{"compound": "cubic cesium lithium iridium fluoride Cs₂LiIrF₆", "space_group": "Fm3̄m", "method": "hybrid DFT (HSE06)", "calculated band gap [eV]": 4.41}
{"compound": "monoclinic TlBa₇V₁₆O₄₀(SeO₃)₈", "space_group": "Pm", "method": "DFT (r2SCAN)", "calculated band gap [eV]": 1.24}
{"compound": "tetragonal CdCN₂ (cadmium carbodiimide)", "space_group": "I4̄2d", "system": "biaxially strained by -1.5% in the (100) plane", "method": "hybrid DFT (HSE06)", "calculated band gap [eV]": 3.80}
{"compound": "6H-B phase of Ba₃NiSb₂O₉", "method": "PBE0", "calculated band gap [eV]": 3.26}
{"compound": "hexagonal SbSeI (antimony selenide iodide)", "space_group": "P6₃mc", "method": "HSE06+D3(BJ)", "calculated band gap [eV]": 1.58, "experiment": "SbSeI (Pnma): band gap 1.66 eV (indirect)"}
{"compound": "tetragonal lead manganese chloride PbMnCl₄", "space_group": "I4₁/amd", "method": "hybrid DFT (HSE06)", "calculated band gap [eV]": 4.40}
{"compound": "triclinic strontium calcium titanium oxide SrCaTi₄O₁₀", "space_group": "P1", "system": "cell parameters taken from SrCaGe₄O₁₀", "method": "hybrid DFT (HSE06)", "calculated band gap [eV]": 4.55}
{"compound": "orthorhombic Nb-Ir compound Nb₃Ir₅", "space_group": "Amm2", "method": "hybrid DFT (HSE06)", "calculated band gap [eV]": 0.00}
{"compound": "orthorhombic ordered InAs₀.₆P₀.₄", "space_group": "Imm2", "method": "hybrid DFT (HSE06)", "calculated band gap [eV]": 0.71, "experiment": "InAs0.6P0.4 (alloy, F-43m): band gap 0.79 eV (film, 77 K, photoluminescence)"}
{"compound": "monoclinic Ag₃O₄ (trisilver tetroxide)", "space_group": "P2₁/c", "method": "DFT (r2SCAN)", "calculated band gap [eV]": 0.00}
{"compound": "tetragonal InSb (indium monoantimonide)", "space_group": "I4/m", "method": "hybrid DFT (HSE06)", "calculated band gap [eV]": 0.00, "experiment": "InSb (F-43m): band gap 0.17 eV (298 K)"}
{"compound": "monoclinic palladium platinum telluride Pd₂PtTe₆", "space_group": "C2/m", "method": "hybrid DFT (HSE06)", "calculated band gap [eV]": 0.00}
{"compound": "alpha-dicobalt silicate", "method": "r²SCAN0", "calculated band gap [eV]": 5.57}
{"compound": "cubic scandium molybdenum oxide Sc₃MoO₆", "space_group": "Ia3̄", "method": "r²SCAN+U", "calculated band gap [eV]": 2.90}
{"compound": "monoclinic nickel vanadium oxide NiVO₄(001) surface", "space_group": "C2/m", "system": "d_slab = 6.0 Å", "method": "hybrid DFT (HSE06)", "calculated band gap [eV]": 1.55}
{"compound": "triclinic barium copper gallium fluoride Ba₂Cu₂GaF₁₂", "space_group": "P1̄", "method": "hybrid DFT (HSE06)", "calculated band gap [eV]": 0.80}